First-principles data

Compound, Symmetry, Case, Theory, Remark, Result, observed
Fe₇Ge₆Ti₄, Im3̄m, -, r2SCAN meta-GGA, -, Ti 3d PDOS at EF (states/eV/Ti atom) 0.63; Fe 3d PDOS at EF (states/eV/Fe atom) 0.72; Ge 4s PDOS at EF (states/eV/Ge atom) 0.016; Ge 4p PDOS at EF (states/eV/Ge atom) 0.14, -
Pd₅Te₄, Pmm2, "wavelength: 633, thickness: 10", r2SCAN meta-GGA, -, color coordinate b* 13; CIELAB chroma C*ab 14; integrated solar absorptance A_sol of an optically flat surface 41 %; visible light transmittance of a film 10 nm thick 44 %; width of the energy window where the principal components of Re ε differ in sign 0.00 eV; reflectance difference between polarizations at 633 nm 4 points, -
In4GeSb2Te, I-42m, holes, HSE06 + SOC, -, largest ratio of power factor to scattering time at 300 K 4.5 ×10¹⁰ W/(m K² s); largest ratio of power factor to scattering time at 600 K 15 ×10¹⁰ W/(m K² s); largest ratio of power factor to scattering time at 900 K 32 ×10¹⁰ W/(m K² s), -
Br₂NaTl, R3̄m, -, r²SCAN+rVV10 shifted to the HSE06 gap, -, no(589 nm) 2.03; refractive index at 589 nm for light polarized along c 2.11, -
TiV4, Fmmm, on the lattice of TiNb4, r2SCAN meta-GGA, -, net magnetization 0.85 μ_B/atom, -
FeRb₃S₃, Cmce, -, r²SCAN+rVV10, -, "m*_DOS (electrons) 14 m_e; conduction-band effective DOS at 300 K 1.3e+21 cm⁻³; energy difference from the first conduction band to the next with the same spin 0.00 eV; valence-band hole effective mass 9.5 m_e; m*_DOS,h 5.9 m_e; valence-band effective DOS at 300 K 3.6e+20 cm⁻³", -
Cu₃GaTi, Cmcm, -, r2SCAN meta-GGA, -, plasma frequency ωp 3.89 eV; RMS Fermi velocity 4.47 ×10⁵ m/s; λ × ρ0 15.7 ×10⁻¹⁶ Ω m²; min. plasma freq. 3.16 eV; largest principal plasma frequency 4.57 eV; resistivity–mean free path product along the best axis 12.0 ×10⁻¹⁶ Ω m², -
B₃FeMnNi₂(100), Pnma, -, r2SCAN meta-GGA, -, surface formation energy 2.27 J m⁻², -
Ta3C2, Immm, (001) surface, r2SCAN meta-GGA, -, surface formation energy 2.31 J m⁻², -
Ca₄HgSn₂, R3̄m, -, r2SCAN meta-GGA, -, mean Bader charge on calcium atoms 1.35 e; mean Bader charge on mercury atoms -0.92 e; mean Bader charge on tin atoms -2.25 e, -
Mo₅W₃, Pmm2, -, r2SCAN meta-GGA, -, compression modulus 290 GPa, -
BCMg₄, P3̄m1, "P3̄m1 configuration, 0% heteroatomic pairs", DFT (PBEsol), -, V/N 14.9 Å³/atom, -
Cu2HgSnSSe3, Aem2, -, DFT (PBEsol), -, V/N 23.5 Å³/atom, -
Y2ZrZn, P4mm, on the lattice of Sc2ZrZn, DFT-LDA, -, electronic DOS in a window of about ±0.2 eV centered on the Fermi energy 0.954 states/eV per atom; mean magnitude of the group velocity on the Fermi surface 2.979 10⁵ m/s, -
CoZr in contact with ZrO₂, -, -, r²SCAN with HSE06 band edges, a learned potential made the glass; doubtful, φBp 4.22 eV, -
Ac₂PuRb₃S₆, C2/m, -, r²SCAN+rVV10, -, energy above the convex hull 9 meV/atom; cohesive energy of the solid 4.79 eV atom⁻¹; mass density 5.10 g/cm^3; formation energy per atom including spin-orbit coupling -2.090 eV atom⁻¹, -
Ge(110)/ErSb interface, -, -, r2SCAN meta-GGA, -, interfacial energy σ 0.80 J m⁻², -
O₅Pb₂W, C2/m, -, HSE06 hybrid DFT, -, computed minimum direct band gap 4.41 eV; mass density 7.70 g/cm^3; signed distance to the hull of all other phases (positive above) -7 meV/atom, "O5Pb2W (C2/c): band gap 3.4 eV (powder, UV/Vis reflectance edge)"
TiNbSi2, Pmc21, -, DFT (PBEsol), -, ΔHf -0.76 eV atom⁻¹, -
BaIrAl, Pnma, -, r2SCAN meta-GGA, -, optical absorption per unit volume of a small spherical particle in water between 400 and 700 nm 20 μm²/μm³; optical absorption per unit volume of a small spherical particle in water between 700 and 1350 nm 6.5 μm²/μm³, -
Ag₂In₅Mg₄, P2/m, -, r2SCAN meta-GGA, -, L* 93; color coordinate a* 0.00; CIELAB b* 1; chroma C* 2, -
NbN(100)–1L BiOCl interface, -, -, r²SCAN+rVV10, -, interlayer distance 2.78 Å; contact work function 3.14 eV; E_vac(with sheet) − E_vac(without sheet) 0.954 eV, -
defect chalcopyrite CdGa₂Se₄, I4̄, -, r2SCAN meta-GGA, -, refractive index n⊥ for polarisation normal to c 2.572; refractive index nc (E ∥ c) 2.578, -
SrIr2O6, P-31m, -, r²SCAN and PBEsol+U, -, frequency ω of the strongest infrared-active mode 576 cm⁻¹; infrared intensity IIR of the strongest IR-active phonon 2383 km/mol; infrared intensity sum 5007 km/mol; wavenumber of the highest-lying longitudinal polar phonon 601 cm⁻¹, -